| Formula | Space group | System | Functional | Volume [Å³/atom] | observed |
|---|---|---|---|---|---|
| Cl2NbSSe | P-1 | - | vdW-DF3-opt2 | 22.7 | - |
| ThNCl | P4/nmm | - | r²SCAN | 19.5 | - |
| ordered Hg0.25Zn0.75 | P6_3/mmc | - | r²SCAN | 17.2 | - |
| CSTi2 MAX phase | - | under biaxial strain of +2% in the (0001) plane | RPBE | 13.2 | unstrained CSTi2 (P63/mmc): volume 12.49 Å³/atom (diffraction) |